Formula & Space group & Functional & Bulk modulus in the Reuss approximation at 300 K computed with a machine-learned force field [GPa] & expt. \\
\hline
cubic cesium calcium fluoride & Pm$\bar{3}$m & a learned potential, Reuss's bound at 300 K, on a structure that the potential relaxed and DFT didn't & 52.3 & bulk modulus 50.9 GPa (from measured elastic constants) \\